First-principles data

- Pbcm PbO(100) on P63/mmc BaNiO3(10-10): r2SCAN+rVV10 work of separation 0.42 J/m², shortest distance across 2.86 Å, interface dipole 0.72 eV
- TaAgTl2S4 in P2_1/c: r2SCAN+rVV10 volume 25.9 Å³/atom; vs lab value: volume 25.83 Å³/atom (diffraction)
- CaCuO2 in P4/mmm: OFR2 energy of formation -1.90 eV/atom
- rubidium tetrachloroplatinate (Rb2PtCl4) in P4/mmm: r2SCAN+rVV10 energy of formation -1.62 eV/atom
- mu-Fe7W6: r2SCAN states at Fermi level with spin-orbit coupling 0.85 per eV per atom, cohesive energy with spin-orbit coupling 5.85 eV/atom
- IrTi4Hf in C2/m: r2SCAN net moment 0.00 μB/atom
- NaBrF2 in R-3m: PET-MAD-S 1.6 (machine-learned potential) volume 18.1 Å³/atom
- gupeiite (triiron silicide): MS2 largest spin moment on one atom 2.425 μB; vs lab value: ordered moment 1.35 μB (DO3 ordered, for Fe, polarized neutron diffraction)
- MnZn4Se5 in R3m: r2SCAN electrons per atom (filled shells, Zn 3d) 10, band centre from the valence band top (filled shells, Zn 3d) -6.47 eV, electrons per atom (filled shells, Mn 3d) 5.3, band centre from the valence band top (filled shells, Mn 3d) -2.46 eV, electrons per atom (filled shells, Se 4p) 5.2, band centre from the valence band top (filled shells, Se 4p) -2.54 eV
- ZnTm2BaO5 in Pnma: r2SCAN nearest neighbours (Zn–O) 1.97 Å, nearest neighbours (Tm–O) 2.25 Å, nearest neighbours (Ba–O) 2.70 Å
- UAs2O6 in C2/m: MACE-MPA-0+D3(BJ) (machine-learned potential) bulk modulus 41 GPa
- NiGeTaO6 in P42nm: r2SCAN+U quadrupole coupling size (Ge) 16.8 MHz, highest NQR line (Ge) 2.58 MHz, field gradient Vzz (Ta) -21.3 ×10²¹ V/m², field gradient's asymmetry (Ta) 0.06, quadrupole coupling size (Ta) 1634 MHz, highest NQR line (Ta) 350 MHz
- Ba5SiO4Cl6 in C2/c: r2SCAN mean Bader basin volume (Ba) 26.0 Å³, mean Bader basin volume (Si) 2.9 Å³, mean Bader basin volume (O) 17.4 Å³, mean Bader basin volume (Cl) 32.7 Å³
- CdMg2Se3 in Cc, Mg 2p level, reference: magnesium, in space group 194: r2SCAN binding energy from the valence band top 49.23 eV, binding energy shift -0.27 eV, initial state part of the shift -1.60 eV, screening part of the shift 1.34 eV
- γ-Ni3Mo, at 600 K: r2SCAN frequency below which heat is carried (50%) 140 cm-1, frequency below which heat is carried (90%) 219 cm-1
- SiGe in Imm2, -2.4% biaxial strain in the (001) plane: r2SCAN lattice constant a 3.824 Å, lattice constant b 6.615 Å, lattice constant c 6.898 Å, density 3.833 g/cm³, mean distance to the nearest neighbour 2.349 Å, shortest distance from Ge to its first shell of neighbours 2.355 Å
- V2TiCl6 in C2/m: r2SCAN+U+rVV10 energy above hull 1 meV/atom, density 3.04 g/cm³
- Bi2AuY in P4/nmm: r2SCAN+rVV10 reflectance (450 nm) 64 %, reflectance (550 nm) 68 %, reflectance (633 nm) 66 %, reflectance (650 nm) 65 %
- Al3Mg3Ti2 in Pmmm: MACE-MPA-0 (machine-learned potential) bulk modulus 72 GPa
- Zn2Cd4Se2Te3S in P1: r2SCAN (remark: without LO-TO splitting) top optical phonon 279 cm-1
- BiSb2As in Pmn2_1: r2SCAN+rVV10 net moment 0.00 μB/atom
- LaCo2GaN in Cmcm: r2SCAN (remark: metallic, and in good metals electrons carry most of the heat) bulk over shear modulus 1.89, longitudinal sound speed 5.21 km/s, transverse sound speed 2.90 km/s, mean sound speed 3.23 km/s, Debye temperature 391 K, minimum lattice thermal conductivity 1.0 W/(m K)
- Pu7GeBr12 in R-3: r2SCAN+U energy of formation -1.76 eV/atom
- HgCuAgSiSe4 in I-4, mercury monovacancy, in the growth that favours it most: r2SCAN with HSE06 band edges (remark: further charges may be stable) formation energy with Fermi level in mid gap 1.23 eV